| Formula | Space group | System | Method | Remark | Result | measured |
|---|---|---|---|---|---|---|
| Mg8AuGa2 | Immm | - | r2SCAN meta-GGA | - | bare intraband plasma frequency ħω_p 5.07 eV; lowest bare plasma energy over all polarisations 4.87 eV; energy of the lowest plasmon mode 12.05 eV; negative of the ratio of the real to the imaginary part of the permittivity at 633 nm 0.46; absorptance averaged over the solar spectrum in the opaque limit 29 %; daylight transmittance of a 10 nm film 11 % | - |
| KAgTe | P63/mmc | at 300 K | r²SCAN+rVV10 | - | median heat-carrier speed in the least thermally conductive direction 0.99 km/s; κ-weighted median phonon lifetime for transport along the least conductive direction 13 ps | - |
| BeBr4KNa | P21/m, No. 11 | - | r²SCAN+rVV10 | - | electron DOS effective mass 0.35 m0; conduction-band effective DOS at room temperature 5.1e+18 cm⁻³; CB1–CB2 separation 1.16 eV; hole mass 2.1 m0; DOS effective mass m*_DOS (holes) 2.7 m0; N_v at room temperature 1.1e+20 cm⁻³ | - |
| GeSbSc | P4/nmm, No. 129 | - | SCAN | doubtful | near-Fermi-level density of states (DOS, window half-width ≈ 0.4 eV) 0.628 states/eV per atom | - |
| AuPt3Zn2 | P4/mmm, No. 123 | - | r2SCAN meta-GGA | - | formation energy -0.42 eV/atom | - |
| cuspidine-type Ga2O9Pr4 | - | N_O defect, at (0.07, 0.75, 0.89), Wyckoff 4e, for the growth condition that minimizes the defect's E_f | r²SCAN with HSE06 band edges | - | energy of formation for net charge +3 with the electron chemical potential at the VBM -1.87 eV; energy of formation for net charge 0 with the electron chemical potential at the VBM 2.62 eV; energy of formation for net charge -1 with the electron chemical potential at the VBM 4.72 eV | - |
| 3R-MoSSe | R3m, No. 160 | S_Mo defect, under the most favorable growth conditions for the defect | r²SCAN+rVV10 with HSE06 band edges | - | energy of formation for net charge +1 with the electron chemical potential at the VBM 4.13 eV; energy of formation for net charge 0 with the electron chemical potential at the VBM 3.73 eV; energy of formation for net charge -1 with the electron chemical potential at the VBM 4.36 eV; energy of formation for net charge -2 with the electron chemical potential at the VBM 5.49 eV; energy of formation for net charge -3 with the electron chemical potential at the VBM 7.19 eV | - |
| Cu5F12Li | Cmmm, No. 65 | - | r2SCAN meta-GGA | - | average net Bader charge per Li atom 0.92 e; average net Bader charge per Cu atom 1.51 e; average net Bader charge per F atom -0.71 e | - |
| Ra4LuIr3O12 | R-3m | - | r2SCAN meta-GGA | - | 2p orbital population per O atom (occupied states) 5.0; occupied O 2p band center relative to the Fermi level -3.81 eV | - |
| AsO4Pd2 | P-1, No. 2 | - | r2SCAN meta-GGA | metallic, and in good metals electrons carry most of the heat | Pugh's ratio B/G 1.53; longitudinal acoustic velocity 4.07 km/s; speed of sound (transverse waves) 2.41 km/s; average sound velocity 2.67 km/s; Debye temperature 337 K; κ_L,min 0.89 W/(m K) | - |
| Al5Ni2Sc | Immm, No. 71 | - | r2SCAN meta-GGA | - | ρλ figure of merit along the worst transport axis 15.2 ×10⁻¹⁶ Ω m² | - |
| Cu2O5Y2 | Pnma, No. 62 | - | HSE06 hybrid DFT | - | max. abs. magnetic moment per Cu atom (within atomic spheres) 0.69 Bohr magnetons; max. abs. magnetic moment per O atom (within atomic spheres) 0.16 Bohr magnetons | - |
| Ag2HgSnTe2S2 | Fmm2 | electrons | r²SCAN+SOC | The undoped crystal's own electrons and holes change the coefficient by 10 μV/K or more up to 10¹⁸ per cm³ at 300 K, up to 10¹⁹ at 600 K and up to 10²⁰ at 900 K, and the second set's often at heavier doping and lower temperature too. Those values hang on the overlap, and on giving electrons and holes the same relaxation time. r2SCAN can close a real gap. HSE06 gives these bands a gap of 0.29 eV | maximum PF/τ at room temperature 2.3 ×10¹⁰ W/(m K² s); maximum PF/τ at 600 K 8.9 ×10¹⁰ W/(m K² s); maximum PF/τ at 900 K 19 ×10¹⁰ W/(m K² s) | - |
| NaTa7Sn2C6 | P-3m1 | - | r2SCAN meta-GGA | - | shear elastic modulus 92 GPa; E-modulus 235 GPa | - |
| CuPdSn6 | R-3, No. 148 | lattice parameters set to PdAuSn6 values | HSE06 hybrid DFT | doubtful | near-Fermi-level density of states (DOS, window half-width ≈ 0.2 eV) 0.389 states/eV per atom | - |
| Sr2ZnNbO6 | P21/c | - | r2SCAN meta-GGA | - | g(E_F) 0.29 per eV per atom | - |
| B4P3Sb | P3m1, No. 156 | - | DFT (PBEsol) | without LO-TO splitting | ω_max(Γ) 793 cm-1 | - |
| thortveitite-type O7Sc2Si2 | - | - | r2SCAN meta-GGA | - | lowest ω_opt(Γ) (< 0 if imaginary) 139.4 cm-1; average κ_L at room temperature 10.28 W/(m K); direction-averaged lattice contribution to the thermal conductivity at room temperature with every element isotopically pure 10.30 W/(m K) | thermal conductivity 9.3 W/(m K) (polycrystal, 295 K, steady-state thermoreflectance) |
| Co4Ga3Ge | P4/mmm | (110) surface, ending in Co4Ga3Ge over Co4Ga3Ge | r2SCAN meta-GGA | - | surface energy per unit area 1.37 J/m2 | - |
| face-centered cubic Au(110)/orthorhombic P2O5(100) interface | - | - | r²SCAN+rVV10 with HSE06 band edges | this method failed a lab check: a barrier's change between two metals on one substrate | Schottky barrier height for electrons 1.55 eV; Schottky barrier height for holes 6.06 eV | - |
| Al4As4Ga4P3Sb | Pm, No. 6 | - | DFT (PBEsol) | - | empirical-model Hv 6.312 GPa; polycrystalline longitudinal sound velocity 5.559 km/s; S-wave velocity of the polycrystalline material 3.171 km/s; θ_D from elastic constants 371.6 K | - |
| SnVF4 | C2/c | - | r²SCAN+U | - | elastic constant C44 18.6 GPa; elastic constant C55 22.2 GPa; elastic constant C66 26.9 GPa; elastic constant C15 2.0 GPa; elastic constant C25 -1.4 GPa; elastic constant C35 3.5 GPa | - |
| L12 Mn3Ge | Pm-3m | - | r2SCAN meta-GGA | - | dip position in the reflection spectrum 660 nm; R at the reflectance dip 52 % | - |
| Cu3AsSe4 | P-43m | at 1.5 GPa | r2SCAN meta-GGA | without LO-TO splitting | ω_max(Γ) 221 cm-1 | - |